Formula & Symmetry & Case & Functional & Remark & Result & measured \\
\hline
MoH & Fm-3m & - & r2SCAN & - & theoretical density 9.20 g/cc; energy relative to competing phases 61 meV atom⁻¹; N(EF) 0.47 per eV per atom & - \\
RbCdScTe3 & #63 & - & r2SCAN & - & electronic contribution to the dielectric constant 6.94; frequency of the lowest-lying optical mode 35 cm-1; frequency of the highest optical mode at the Γ point (LO–TO splitting included) 227 cm-1; highest principal index of refraction 2.85; largest principal value of Z*(Sc) 5.01 e & - \\
KSm(CO3)2 & #148 & - & r2SCAN & - & ΔHf -2.27 eV per atom & - \\
CoMn2O4 & #141 & - & PBE & - & calculated E_gap 0.00 eV & - \\
wurtzite InAs & P63mc & - & HSE06 & - & atomic volume 28.5 Å³ per atom & InAs (F-43m): volume 27.79 Å³/atom (diffraction) \\
ZnAl3ZrN5 & #160 & - & r2SCAN+rVV10 & - & ΔHf -1.44 eV per atom & - \\
Rb2AgIrBr6 & Fm-3m & - & r2SCAN & - & calculated minimum direct band gap 0.64 eV & - \\
Tb2CuGe4O12 & #2 & - & r2SCAN & 4f moments left out; the magnetic order is undecided & total magnetic moment per atom 0.00 μ_B/atom & - \\
ScNiPd4H4 & Cmmm & - & r2SCAN & - & ΔHf -0.33 eV per atom & - \\
NiCoPt2O6 & R3 & - & HSE06 & - & atomic volume 10.6 Å³ per atom & - \\
BSeBr & #4 & - & r2SCAN+D4 & - & ΔHf -0.31 eV per atom & - \\
K2NaInSb2 & #64 & - & HSE06 & - & calculated E_gap 1.27 eV & - \\
LaPt5 & #191 & - & r2SCAN & - & theoretical density 16.52 g/cc; energy relative to competing phases -109 meV atom⁻¹; crystal binding energy relative to isolated atoms 6.22 eV per atom; N(EF) 0.65 per eV per atom & - \\
CdAl2S4 & #121 & - & r2SCAN & - & atomic volume 22.5 Å³ per atom & CdAl2S4 (I-4): volume 22.82 Å³/atom (diffraction) \\
FeAuF6 & #2 & - & r2SCAN+U & - & theoretical density 5.53 g/cc; energy relative to competing phases 80 meV atom⁻¹ & - \\
AlBPSb & #156 & under 9 GPa & PET-MAD-S 1.6 (machine-learned potential) & - & atomic volume 17.9 Å³ per atom & - \\